We ran DFT-HSE06 on NaAcNbN3 (C2/c, monoclinic) and found that its computed lowest direct bandgap is 1.87 eV, its computed Eg (with SOC) is 1.71 eV and its computed minimum direct band gap with spin-orbit coupling is 1.84 eV.
We ran r²SCANh on CdZnSi2P4 (I-4, tetragonal) and found that its computed lowest direct bandgap is 2.18 eV, its crystal density is 3.71 g cm⁻³ and its formation energy ΔEcp relative to the most competing phases is 13 meV per atom.
When InAsSe (Pbam) is calculated with r²SCAN+rVV10, the computed lowest direct bandgap is 1.05 eV.
We ran DFT-HSE06 on Cu3TaSe3S (R3m) and found that its computed lowest direct bandgap is 3.10 eV, its computed Eg (with SOC) is 2.47 eV and its computed minimum direct band gap with spin-orbit coupling is 3.08 eV.
When NaRuO(AsO4) (C2/c, monoclinic) is calculated with DFT-HSE06, the computed lowest direct bandgap is 2.20 eV.
We ran r²SCAN+U+rVV10 on Rb2AgCrCl6 (P-3m1, trigonal) and found that its computed lowest direct bandgap is 1.92 eV.
When SrCeV2O8 (I-4m2, tetragonal) is calculated with DFT-HSE06, the computed lowest direct bandgap is 3.08 eV, the computed Eg (with SOC) is 2.93 eV and the computed minimum direct band gap with spin-orbit coupling is 2.93 eV.
We ran HSE06+D3 on C10H17 (P-1, triclinic) and found that its computed lowest direct bandgap is 3.76 eV, its crystal density is 1.07 g cm⁻³ and its formation energy ΔEcp relative to the most competing phases is 78 meV per atom.
We ran r²SCAN+rVV10 on CsHoSnCl6 (P312, trigonal) (remark: 4f levels left out) and found that its computed lowest direct bandgap is 4.25 eV, its computed Eg (with SOC) is 4.00 eV and its computed minimum direct band gap with spin-orbit coupling is 4.00 eV.
When Ba3GeO5 (I4/mcm, tetragonal) is calculated with GW (G₀W₀@r²SCAN), the computed lowest direct bandgap is 5.20 eV, the quasiparticle weight at the valence band maximum is 0.76, the QP weight at the CBM is 0.84, the computed Eg (with SOC) is 5.18 eV and the computed minimum direct band gap with spin-orbit coupling is 5.18 eV.
When MgNi2O3 (P-3m1, trigonal) is calculated with DFT-HSE06, the computed lowest direct bandgap is 5.13 eV.
We ran DFT-HSE06 on Ag2In2TeSe3 (C2) and found that its computed lowest direct bandgap is 0.92 eV and its computed Eg (with SOC) is 0.81 eV.
When Sr2ZnTeO6 (C2/m) is calculated with DFT-r2SCAN, the computed lowest direct bandgap is 2.42 eV and the computed Eg (with SOC) is 2.42 eV. As measured, it has a band gap of 4.14 eV (powder, 298 K, diffuse reflectance).
We ran DFT-HSE06 on ZrSn4O10 (P-1, triclinic) and found that its computed lowest direct bandgap is 3.60 eV and its computed Eg (with SOC) is 3.61 eV.
We ran DFT-HSE06 on RuAl3 (P42/mnm) and found that its computed lowest direct bandgap is 1.23 eV.
When Mg2Cd2Te3Se (C2, monoclinic) is calculated with DFT-HSE06, the computed lowest direct bandgap is 2.32 eV, the computed Eg (with SOC) is 2.09 eV and the computed minimum direct band gap with spin-orbit coupling is 2.09 eV.
We ran DFT-HSE06 on LiNbO3-type ZnSnO3 (R3c) and found that its computed lowest direct bandgap is 3.15 eV. In experiments on it, the band gap is 3.4 eV.
We ran DFT-HSE06 on CuRh2O4 (I41/amd) and found that its computed lowest direct bandgap is 1.29 eV.
When Mg4SnSe6 (Cc) is calculated with DFT-HSE06, the computed lowest direct bandgap is 2.68 eV, the computed Eg (with SOC) is 2.58 eV and the computed minimum direct band gap with spin-orbit coupling is 2.58 eV.
When C14H10CdN6O6 (C2/c, monoclinic) is calculated with DFT-HSE06, the computed lowest direct bandgap is 3.29 eV and the computed Eg (with SOC) is 3.26 eV.
When Sr2P2Se6 (P21/c) is calculated with DFT-HSE06, the computed lowest direct bandgap is 3.18 eV and the computed Eg (with SOC) is 3.16 eV.
When half-Heusler HfNiSi is calculated with DFT-HSE06, the computed lowest direct bandgap is 1.62 eV, the computed Eg (with SOC) is 0.83 eV and the computed minimum direct band gap with spin-orbit coupling is 1.46 eV.
We ran DFT-HSE06 on Li4PdSbO6 (C2, monoclinic) and found that its computed lowest direct bandgap is 2.16 eV.
When Cu2CdSiTe4 (I-4) is calculated with DFT-HSE06, the computed lowest direct bandgap is 1.27 eV.